Compound; Space group; Case; Method; Remark; Calculated E_g [eV]; measured
O₆Pb₂SbTm; C2/c, No. 15; -; HSE06; 4f levels left out; 3.93; -
Mg₅P₄Sr; P3̄m1, No. 164; shear strain of +0.75% between the [112̄0] and [0001] directions; GLLB-SC; -; 2.59; -
wurtzite MgO; P63mc; -; r²SCAN+D4; -; 4.23; MgO (Fm-3m): band gap = 7.77 eV (reflectance)
ZrW2O8; C2/m; -; r²SCAN+rVV10; -; 3.77; ZrW2O8 (P213): band gap = 4.0 eV (powder)
HgK₂Se; Fm3̄m, No. 225; -; HSE06; -; 2.49; -
AgI₅Na₄; Immm, No. 71; -; r²SCAN+D4; -; 2.96; -
AuCsORb₂; P4/mmm, No. 123; -; HSE06; -; 0.71; -
Hf₃Se₈Ti; P1, No. 1; -; sX-LDA; -; 0.88; -
AsFe₂PTe₂; P1̄, No. 2; -; HSE06; -; 1.71; -
CaHf₄N₆; Cmcm, No. 63; -; r2SCAN; -; 1.03; -
Ca₃FeN₃(001); Cmcm, No. 63; t_film = 12.4 Å; HSE06; doubtful: the gap is so narrow that the bands may be crossed or inverted; 0.03; -
Au3SnSb2; Fmmm; -; AM05; -; 0.00; -
CoZn₃; I4/mmm, No. 139; lattice parameters set to CoNi₃ values; LDA; -; 0.00; -
NaS₂Sb; C2/m, No. 12; -; HSE06@PBE; -; 0.77; NaS2Sb (monoclinic, C2/c): band gap = 1.73 eV (powder, 300 K, UV-Vis diffuse reflectance)
GaS₅Y₅; C2/m, No. 12; -; HSE06; -; 0.00; -
Ga₃K; I4̄m2, No. 119; -; HSE06; -; 0.56; -